Values from experiment

composition, source, cell volume [Å³]
"Fe2SiO4 (ringwoodite (spinel), Fd-3m, 56 atoms per cell, synthetic)", experimental, 558.3
"Ca5(PO4)3Cl (chlorapatite, hexagonal, P63/m, Z = 2)", experimental, 545.7
"AgAlS2 (chalcopyrite, I-42d, 16 atoms per cell)", experimental, 332.8
"Li3AlN2 (cubic, Ia-3, 96 atoms per cell)", experimental, 846.9
"FeCo2O4 (spinel, Fd-3m, 56 atoms per cell)", experimental, 551.4
"Be3Fe4Si3SO12 (P-43n, 46 atoms per cell, diffraction)", experimental, 551.9
"ZrFe2 (C15 (MgCu2 type), Fd-3m, Z = 8)", experimental, 353.7
"SrPSe3 (P21/c, Z = 4, diffraction)", experimental, 533.6
"Zr2PbC (MAX phase, P63/mmc, 8 atoms per cell)", experimental, 145
"SmI3 (R-3, hexagonal axes, 24 atoms per cell)", experimental, 1036
"BP (F-43m, 8 atoms per cell)", experimental, 93.45
"LiInSn (F-43m, 12 atoms per cell, diffraction)", experimental, 297.5
"Rb2MnF4 (tetragonal, I4/mmm, Z = 2, X-ray powder diffraction)", experimental, 251.4
"Co2SiO4 (spinel, Fd-3m, Z = 8)", experimental, 538.8
"Cu (fcc, Fm-3m, 4 atoms per cell)", experimental, 47.44
"PtTi3 (A15, Pm-3n, 8 atoms per cell)", experimental, 127.4
"C3H7N2Cl2 (Pnnm, Z = 4, 150 K, diffraction)", experimental, 572.3
"C4Cl2O3 (Pbca, Z = 8, 150 K, diffraction)", experimental, 1142
"FeCr2O4 (chromite, Fd-3m, 56 atoms per cell)", experimental, 588.3
"KCd4P3 (R-3m, hexagonal axes, 24 atoms per cell, 200 K, diffraction)", experimental, 580.7
"TlBa2CaCu2O7 (Tl1212, P4/mmm, 13 atoms per cell)", experimental, 188.3
"LaCoSi (PbFCl type, P4/nmm, 6 atoms per cell)", experimental, 118.9
"Tl (β, cI2, Im-3m, 2 atoms per cell, above 230 °C)", experimental, 58.37
"Mg2Pr (Cu2Mg type, Fd-3m, Z = 8)", experimental, 657.5